Computed values

| crystal | space group | case | functional | remark | result | experiment |
|---|---|---|---|---|---|---|
| GaAlP2 | R3m | - | r2SCAN | - | Pugh's ductility index (B/G) 1.64; longitudinal elastic wave velocity (v_l) 7.08 km s⁻¹; transverse elastic wave velocity v_t 4.11 km s⁻¹; average sound velocity 4.56 km s⁻¹; T_Debye 496 K; amorphous limit of the lattice thermal conductivity 1.1 W/m·K | - |
| cubic MnCu4Au | F-43m, No. 216 | - | r2SCAN+SOC | - | Au orbital moment for magnetization along the a axis 0.017 μB | - |
| trigonal KMgAlH6 | P312, No. 149 | - | r2SCAN | - | number of electrons in occupied 3p states per K atom 6.0; occupied K 3p band centre relative to the VBM -12.46 eV; number of electrons in occupied 3p states per Al atom 2.1; occupied Al 3p band centre relative to the VBM -2.68 eV; number of electrons in occupied 1s states per H atom 1.4; occupied H 1s band centre relative to the VBM -1.84 eV | - |
| zinc-blende SiGe | F-43m | C on Si's site next to C on Si's site, an ordered alloy | HSE06 | C_Si–C_Si can rearrange into a lower defect; C_Si(0) can rearrange into a lower defect | binding energy (isolated defects minus complex) for E_F at the VBM -0.18 eV; binding energy (isolated defects minus complex) for E_F at midgap -0.18 eV; binding energy (isolated defects minus complex) for E_F at the CBM -0.18 eV; binding energy (isolated defects minus complex) for neutral pair from neutral constituents -0.18 eV | - |
| rhombohedral Mg2In3GaO8 | R-3m, No. 166 | - | MACE-MPA-0 (machine-learned potential) | - | mean atomic volume 12.6 Å³ per atom | - |
| spinel MgV2O4 | Fd-3m | - | LDA | not the ground state | mean density of states in a window of roughly ±0.4 eV centred on E_F 0.718 states/eV per atom; spin polarisation in the vicinity of the Fermi level 55.45 %; largest local spin magnetic moment μ_spin 1.329 μB | ordered moment = 0.47 μB (for V, the component along c, at a low temperature, by neutron diffraction, on a single crystal) |
| orthorhombic SrNH | Pnma, No. 62 | - | r2SCAN with HSE06 band edges | - | p-type pinning level above the valence band edge 1.78 eV; n-type pinning energy below the conduction band minimum 0.65 eV | - |
| monoclinic Mg2Sn2As3P | C2, No. 5 | missing Sn atom (VSn), Δμ at the growth limit of lowest defect ΔH_f | r2SCAN+rVV10 with HSE06 band edges | further charges may be stable | formation energy (E_F = E_g/2) 2.13 eV | - |